La5Au2In (I4/mcm, no. 140) was studied in DFT-r2SCAN, where its plasma frequency equals 2.22 eV, its rms Fermi velocity equals 2.46 ×10⁵ m/s, its resistivity times mean free path equals 26.8 ×10⁻¹⁶ Ω m², its lowest plasma frequency equals 2.20 eV, its highest plasma frequency equals 2.23 eV and its resistivity times mean free path along best axis equals 26.4 ×10⁻¹⁶ Ω m².
Within DFT-r2SCAN, K3BiAs6Se12 (P-3, no. 147) (+1% uniaxial strain along [1-100]) is found to have a lattice constant a of 9.913 Å, a lattice constant c of 7.855 Å, a density of 4.306 g/cm³, a mean distance to the nearest neighbour of 2.561 Å, a shortest distance from K to its first shell of neighbours of 3.298 Å and a longest distance from K to its first shell of neighbours of 4.146 Å. As measured, unstrained K3BiAs6Se12 (P-3) has a = 9.748, c = 7.652 Å (single crystal).
C2H10AlB5N2O10 (Pc) was studied in r2SCAN+rVV10, where its formation energy equals -1.59 eV/atom.
Within DFT-r2SCAN, Ca3Rh4P4 (I-43m, no. 217) is found to have a field gradient Vzz (P) of -4.62 ×10²¹ V/m² and a field gradient's asymmetry (P) of 0.00.
Within r2SCAN+rVV10, the ε-GaSe (0001)/CoF2 (100) interface is found to have a work of separation of 0.253 J/m², a shortest distance across of 3.10 Å and an interface dipole of -0.238 eV.
a-Zn0.63Ga0.22Si0.15Ox was studied in r2SCAN+rVV10 (remark: a learned potential made the glass), where its mean Born charge (Ga) equals 2.86 e, its mean Born charge (O) equals -1.92 e, its mean Born charge (Si) equals 3.22 e and its mean Born charge (Zn) equals 2.09 e.
the MoSi2–Si (001) interface, with Ca segregated at the interface was studied in r2SCAN with HSE06 band edges (remark: this method failed its lab check), where its electron barrier equals 0.37 eV and its hole barrier equals 0.75 eV.
Within HSE06+D3, BePo (F-43m, no. 216) is found to have a calculated band gap of 2.07 eV.
Eu3Mn2AmO8 (Amm2) was studied in r2SCAN+U (remark: One compound that might be among its lowest competing phases, EuMn4Am3O12 (structure by analogy, space group Pm, with 20 atoms in its primitive cell), went uncalculated, so the energy above the hull may be too low), where its energy above hull equals 30 meV/atom.
Hg2NiTeO6 (R-3, no. 148) was studied in DFT-HSE06, where its calculated least direct gap equals 1.83 eV and its calculated band gap with spin-orbit coupling equals 1.76 eV.
Within DFT-r2SCAN, Y3Ru2Al9 (Immm) is found to have an absorption of a small sphere in water (400 to 700 nm) of 14 μm²/μm³ and an absorption of a small sphere in water (700 to 1350 nm) of 4.4 μm²/μm³.
Within DFT-r2SCAN, AgMg2InTe4 (I-42m, no. 121) (remark: signs depend on the cell's orientation) is found to have a second-harmonic coefficient (d14) of 38.0 pm/V.